First-principles data

Al$_2$YScN$_4$ in P4mm; GW (G0W0 from PBE); calculated band gap E$_g$: 1.19 eV
diamond (carbon), under biaxial strain of +1.6% in the (001) plane, other dimensions fixed; SCC-DFTB (tight binding); calculated band gap E$_g$: 6.35 eV [experiment: C (diamond, Fd-3m): band gap = 5.47 eV (undoped)]
rock-salt CaTe in Fm-3m, at 1.5 GPa; r²SCAN; calculated band gap E$_g$: 1.88 eV [experiment: CaTe (Fm-3m) at ambient pressure: optical gap = 4.1 eV]
YNiSb in F-43m, +3.6% biaxial strain in the (001) plane; HSEsol; calculated band gap E$_g$: 0.22 eV
HgCdS$_2$ in P3m1; HSE06@PBE; calculated band gap E$_g$: 1.14 eV
MgSnF4 in P-1, start: r²SCAN; GW (G0W0 from r²SCAN); calculated band gap E$_g$: 6.20 eV
BeNaN in P-6m2; HSE; calculated band gap E$_g$: 2.15 eV
Ga$_3$Hf$_2$ in Fdd2; r²SCAN; calculated band gap E$_g$: 0.00 eV
AgCa$_2$SrLi in Amm2; r²SCAN; calculated band gap E$_g$: 0.00 eV
AlRbTe$_2$ in I4/mcm; HSE; calculated band gap E$_g$: 2.58 eV
Mn2O6TcTi in R3, no. 146; r²SCAN+U; calculated band gap E$_g$: 1.94 eV
fcc palladium hydride; r²SCAN+rVV10; calculated band gap E$_g$: 0.00 eV [experiment: band gap = 0 eV (a metal, no gap)]
BiSbSe3 in Pmn21; HSE; calculated band gap E$_g$: 0.59 eV
calcium bromide in Fm-3m; HSE; calculated band gap E$_g$: 5.05 eV
strontium chloride in P4/nmm; HSE; calculated band gap E$_g$: 5.91 eV [experiment: SrCl2 (Fm-3m): band gap = 7.5 eV (Cl K and L2)]
β-lithium antimonide, -1.6% axial strain in the [110] direction; GGA-PBEsol; calculated band gap E$_g$: 0.65 eV [experiment: unstrained Li3Sb (β, Fm-3m): band gap = 1.25 eV]
indium fluoride in R-3c, spin-restricted; r²SCAN+rVV10; calculated band gap E$_g$: 5.12 eV [experiment: InF3 (R-3c): band gap = 8.2 eV]
C$_5$H$_3$O$_4$ in P2$_1$/c; DD-r²SCANH; calculated band gap E$_g$: 6.45 eV
AsAlNSb in R3m; r²SCAN+SOC (remark: doubtful: the gap is so narrow that the bands may be crossed or inverted); calculated band gap E$_g$: 0.08 eV
P$_2$Te$_4$O$_{13}$ in P2$_1$/c; HSE; calculated band gap E$_g$: 4.50 eV
SnNaP in P6$_3$mc; HSE; calculated band gap E$_g$: 1.03 eV [experiment: band gap = 0.95 eV (powder, diffuse reflectance)]
NaYS2 in R-3m; GW (G0W0 from PBE); calculated band gap E$_g$: 3.65 eV [experiment: NaYS2 (R-3m): band gap = 4.01 eV (doped, band edge in photoluminescence excitation)]
Zr$_2$HCl$_2$ in C2/m; optB86b-vdW; calculated band gap E$_g$: 0.00 eV
InGa$_2$PBi$_2$ in I-4m2; r²SCAN; calculated band gap E$_g$: 0.00 eV
cubic antiperovskite K$_3$IO; HSE06@PBE; calculated band gap E$_g$: 2.64 eV
zinc selenide; GW (G0W0 from PBE); calculated band gap E$_g$: 2.39 eV [experiment: band gap = 2.82 eV]
CuZnGaS3 in C2221; HSE; calculated band gap E$_g$: 2.38 eV
In$_2$ScLiCl$_6$ in Fm-3m; an optimally tuned hybrid with spin-orbit coupling; calculated band gap E$_g$: 5.63 eV
potassium in Im-3m, under 2 GPa pressure; LDA; calculated band gap E$_g$: 0.00 eV [experiment: K (Im-3m) at ambient pressure: band gap = 0 eV (a metal, no gap)]
TaZrHfO$_6$ in P-3m1, P-3m1 ordered phase, 33% dissimilar pairs; GGA-PBE; calculated band gap E$_g$: 0.00 eV
RbSi3As3 in P2/m; HSE; calculated band gap E$_g$: 1.87 eV
NiTeI$_6$ in R3; r²SCAN+rVV10; calculated band gap E$_g$: 1.62 eV